DFT results

crystal & symmetry & case & method & remark & result & measured \\
\hline
Cs2LiO4P & #36 & hole-type charge carriers & HSE06 + SOC & The holes are so heavy that they may hop rather than move in bands, which the calculation assumes & Seebeck coefficient α for a doping density of 1e+18/cm³ at 300 K 755 μV/K; Seebeck coefficient α for a doping density of 1e+19/cm³ at 300 K 556 μV/K; Seebeck coefficient α for a doping density of 1e+20/cm³ at 300 K 358 μV/K; Seebeck coefficient α for a doping density of 1e+21/cm³ at 300 K 158 μV/K & - \\
MnN3NaPa & #12 & - & r2SCAN & - & hole eff. mass (b direction) 1.1 mₑ; effective hole mass along a direction tilted 3° from the normal to the b–c plane 3.3 mₑ; hole effective mass at 3 degrees from the crystallographic c direction 12 mₑ & - \\
BaCdGa4O8 & Imm2 & - & r2SCAN & - & conduction-band effective mass 0.32 mₑ & - \\
δ-tungsten carbide & - & - & r2SCAN & - & lattice vibrational free energy at 50 K 79 meV/atom; lattice vibrational free energy at 100 K 78 meV/atom; lattice vibrational free energy at 200 K 71 meV/atom; lattice vibrational free energy at 298 K 58 meV/atom; lattice vibrational free energy at 600 K -15 meV/atom; lattice vibrational free energy at 1000 K -166 meV/atom & - \\
K5LiBr6 & C2/m & - & r2SCAN+rVV10 & - & conduction-band effective mass 0.39 mₑ & - \\
InSbSn & #156 & - & r2SCAN & - & ħω_p,a 5.9 eV; plasma frequency ω_p along c 6.4 eV & - \\
NbMoCo6 & P4/mmm & - & PBEsol & - & isotropic aggregate V_S 3.515 km/s; θ_D from elastic constants 517.9 K & - \\
MgV2O6 (magnesium metavanadate) & #12 & at 8 GPa & TM & - & atomic volume 10.3 Å³/atom & MgV2O6 (C2/m) at ambient pressure: volume 11.28 Å³/atom (diffraction) \\
CrS (chromium(II) sulfide) & #14 & - & r2SCAN & - & shear modulus G 38 GPa; Young's modulus E 98 GPa & - \\
cubic TaN(100) covered by cubic Ta3Al2C(100) & - & - & r2SCAN+rVV10 & - & ideal work of separation 3.88 J/m^2; shortest film–substrate distance 2.09 Å; contact potential difference (CPD) 0.897 eV & - \\
Mg2NiCuGe2 & Ibam & - & r2SCAN & - & PDOS(E_F) of nickel 3d orbitals per eV per atom of Ni 0.80; PDOS(E_F) of copper 3d orbitals per eV per atom of Cu 0.13; PDOS(E_F) of germanium 4s orbitals per eV per atom of Ge 0.043; PDOS(E_F) of germanium 4p orbitals per eV per atom of Ge 0.62 & - \\
CsLiPaSe3 & #63 & - & r2SCAN+rVV10 & - & maximum spin moment within an atomic sphere 0.99 μ_B & - \\
BaPtWO6 & P312 & - & r2SCAN & - & shear modulus G 34.8 GPa; Young's modulus E 93.4 GPa; Poisson's ratio (μ) 0.34; mass per unit volume 7.34 g/cm3; hydrostatic bulk modulus 91.6 GPa; universal anisotropy index (5G_V/G_R + K_V/K_R − 6) 0.94 & - \\
FrNbS4Tl2 & #121 & - & r2SCAN+rVV10 & - & effective mass of conduction electrons within the a–b plane 1.7 mₑ; effective electron mass in the c direction 1.6 mₑ & - \\
Ti4Ru7Sb6 & Im-3m & - & r2SCAN & - & occupation n_5p per Sb atom 3.4; occupied Sb 5p band center relative to the Fermi level -4.45 eV & - \\
TiHfSb & I4mm & - & PBEsol & - & electronic DOS in a window of about ±0.2 eV centered on the Fermi energy 1.009 states/eV per atom; average band velocity magnitude at E_F 2.405 10⁵ m/s; polycrystalline shear modulus in the Voigt-Reuss-Hill approximation 65.67 GPa; Young's modulus E in the Hill approximation 167.5 GPa; single-crystal elastic constant C11 182.0 GPa; single-crystal elastic constant C12 109.9 GPa & - \\
AuGa4Sr & #63 & - & r2SCAN & - & ρλ product along the least favorable axis 23.4 ×10⁻¹⁶ Ω m² & - \\
L12 ZrIr3 & Pm-3m & - & r2SCAN & - & λ_e-ph 0.32; relative contribution of the three lowest phonon branches to λ 22 %; critical temperature for superconductivity 0.00 K; T_c^aniso 0.00 K; Sommerfeld constant γ including the electron-phonon factor (1 + λ) 7.2 mJ/(K² mol of formula units); density of states at the Fermi level for both spins 0.58 per eV per atom & - \\
Pt3Sc2Si5 & #36 & - & r2SCAN & - & closest Pt–Si contact distance 2.37 Å; closest Sc–Pt contact distance 2.68 Å; closest Sc–Si contact distance 2.78 Å & - \\
NiSb2F12 (nickel(II) hexafluoroantimonate) & #2 & - & r2SCAN+U+rVV10 & - & distance to the convex hull 0.0 meV/atom; mass per unit volume 4.66 g/cm3; energy of formation including the spin-orbit interaction -2.438 eV atom⁻¹ & - \\
FeLa4Si & #2 & - & r2SCAN & - & mass per unit volume 6.00 g/cm3 & - \\
Li2MnBr2Cl2 & Pmm2 & - & HSE06 & - & heat of formation -1.68 eV atom⁻¹ & - \\
AlInScY & #99 & - & LDA & - & calculated electronic band gap 0.00 eV & - \\
CaCuO2 & #14 & - & r2SCAN shifted to the HSE06 gap & - & refractive index n (λ → ∞) 2.15; high-frequency dielectric constant 4.64; n at 589 nm 2.28; long-wavelength refractive-index anisotropy 0.402; birefringence Δn at 589 nm 0.545; Abbe number 11 & - \\